K2OsF6 (hexagonal, P-3m1, 9 atoms per cell, X-ray powder diffraction) by measurement -> unit cell volume 134.6 Å³, or 14.95 Å³ per atom
Co2TiO4 (spinel, Fd-3m, Z = 8) by measurement -> unit cell volume 602.3 Å³, or 10.76 Å³ per atom
Ba3B2N4 (P212121, Z = 4, diffraction) by measurement -> unit cell volume 693 Å³, or 19.25 Å³ per atom
Ni3V (D022, I4/mmm, 8 atoms per cell) by measurement -> unit cell volume 90.01 Å³, or 11.25 Å³ per atom
ZnAgPS4 (Pna21, Z = 4, diffraction) by measurement -> unit cell volume 576.6 Å³, or 20.59 Å³ per atom
CuAlS2 (chalcopyrite, I-42d, 16 atoms per cell) by measurement -> unit cell volume 293.8 Å³, or 18.36 Å³ per atom
MoTe2 (2H, P63/mmc, 6 atoms per cell, slightly Te-deficient, MoTe2-x with x 0.01-0.1) by measurement -> unit cell volume 149.8 Å³, or 24.96 Å³ per atom
Ho2O3 (Ia-3, Z = 16, X-ray powder diffraction) by measurement -> unit cell volume 1193 Å³, or 14.92 Å³ per atom
Kr (fcc, Fm-3m, 4 atoms per cell, below -157.39 C) by measurement -> unit cell volume 196.1 Å³, or 49.03 Å³ per atom
BaMnO3 (BaNiO3 type, P63/mmc, Z = 2, low-temperature form) by measurement -> unit cell volume 135.1 Å³, or 13.51 Å³ per atom
HgCr2O4 (Fd-3m, 56 atoms per cell, powder) by measurement -> unit cell volume 649 Å³, or 11.59 Å³ per atom
Ca2Zn2CuP3 (P63/mmc, Z = 2, diffraction) by measurement -> unit cell volume 304.6 Å³, or 19.04 Å³ per atom